compound  symmetry  system  observed  functional  harmonic heat capacity at 298 K by a learned potential [J/(mol K)]
monoclinic LuAl3O6  No. 15  -  -  PET-MAD, harmonic, at constant volume, on a structure that the potential relaxed and DFT didn't  171
GeP2S6  R3  -  -  a learned potential, harmonic, at constant volume, without any electrons' part, on a structure that the potential relaxed and DFT didn't  188.1
SrMn(CO3)2  P-31c  -  -  a learned potential, harmonic, at constant volume, without any electrons' part, on a structure that the potential relaxed and DFT didn't  159
BiSc2AlTe5  Pm  -  -  PET-MAD, harmonic, at constant volume, on a structure that the potential relaxed and DFT didn't  215.1
orthorhombic Ti4AgIn  No. 65  element: Ti  -  a learned potential, harmonic, at constant volume, without any electrons' part, on a structure that the potential relaxed and DFT didn't  139.8
tetragonal Nb4Si  No. 125  -  -  PET-MAD, harmonic, at constant volume, on a structure that the potential relaxed and DFT didn't  115.0
tetragonal BiSc2F3  No. 99  -  -  PET-MAD, harmonic, at constant volume, on a structure that the potential relaxed and DFT didn't  133.2
Y5HfN5  C2/m  element: N  -  a learned potential, harmonic, at constant volume, without any electrons' part, on a structure that the potential relaxed and DFT didn't  229
orthorhombic Cu2Cd2O5  No. 33  -  -  PET-MAD, harmonic, at constant volume, on a structure that the potential relaxed and DFT didn't  176.4
β-NaFeO2-type LiGaSe2  -  -  heat capacity = 96.2 J/(mol K) (295 K, calorimetry)  a learned potential, harmonic, at constant volume, without any electrons' part, on a structure that the potential relaxed and DFT didn't  90.4
orthorhombic Sr3Fe2O5  No. 71  -  -  a learned potential, harmonic, at constant volume, on a structure that the potential relaxed and DFT didn't  213
monoclinic AgBe2InTe4  No. 7  -  -  a learned potential, harmonic, at constant volume, on a structure that the potential relaxed and DFT didn't  180.0
CaAg2HfO4  Pbcn  -  -  PET-MAD, harmonic, at constant volume, on a structure that the potential relaxed and DFT didn't  163.2
monoclinic Ba2La2NiAs4  No. 14  -  -  PET-MAD, harmonic, at constant volume, on a structure that the potential relaxed and DFT didn't  217.8
Ti3Sn12TeO32  Fmmm  element: Te  -  a learned potential, harmonic, at constant volume, without any electrons' part, on a structure that the potential relaxed and DFT didn't  883
orthorhombic InSi2P  No. 31  -  -  a learned potential, harmonic, at constant volume, on a structure that the potential relaxed and DFT didn't  84.0
orthorhombic Ba6Pt2TlBi  No. 38  -  -  a learned potential, harmonic, at constant volume, without any electrons' part, on a structure that the potential relaxed and DFT didn't  247
tetragonal LaYScAlO6  No. 77  -  -  a learned potential, harmonic, at constant volume, without any electrons' part, on a structure that the potential relaxed and DFT didn't  189
rhombohedral CoGa2VTe6  No. 166  -  -  PET-OMat, harmonic, at constant volume, on a structure that the potential relaxed and DFT didn't  240
ZnRu2O5  Pmn21  -  -  PET-OMat, harmonic, at constant volume, on a structure that the potential relaxed and DFT didn't  149.6
orthorhombic ZnRh2O5  No. 31  -  -  PET-OMat, harmonic, at constant volume, on a structure that the potential relaxed and DFT didn't  148.8
triclinic MgNpRuO6  No. 2  -  -  PET-OMat, harmonic, at constant volume, on a structure that the potential relaxed and DFT didn't  174.6
monoclinic TiTaF7  No. 12  -  -  PET-OMat, harmonic, at constant volume, on a structure that the potential relaxed and DFT didn't  186.3
triclinic IrMoO5  No. 2  -  -  PET-OMat, harmonic, at constant volume, on a structure that the potential relaxed and DFT didn't  128.1
orthorhombic WNiCu2  No. 25  -  -  a learned potential, harmonic, at constant volume, without any electrons' part, on a structure that the potential relaxed and DFT didn't  94.0
monoclinic PdAs2S4  No. 14  -  -  PET-MAD, harmonic, at constant volume, on a structure that the potential relaxed and DFT didn't  157.5
Zr2TlC  P63/mmc  -  -  a learned potential, harmonic, at constant volume, without any electrons' part, on a structure that the potential relaxed and DFT didn't  84.8
ZnSe2  P-421m  -  -  a learned potential, harmonic, at constant volume, without any electrons' part, on a structure that the potential relaxed and DFT didn't  70.8
tetragonal ZrVGe2  No. 129  -  -  PET-OMat, harmonic, at constant volume, on a structure that the potential relaxed and DFT didn't  92.8
tetragonal LaYIrO5  No. 83  -  -  PET-OMat, harmonic, at constant volume, on a structure that the potential relaxed and DFT didn't  164.0
tetragonal BaSr2Sc2O5I2  No. 139  -  -  a learned potential, harmonic, at constant volume, without any electrons' part, on a structure that the potential relaxed and DFT didn't  257
orthorhombic VRu2B  No. 64  -  -  PET-OMat, harmonic, at constant volume, on a structure that the potential relaxed and DFT didn't  84.4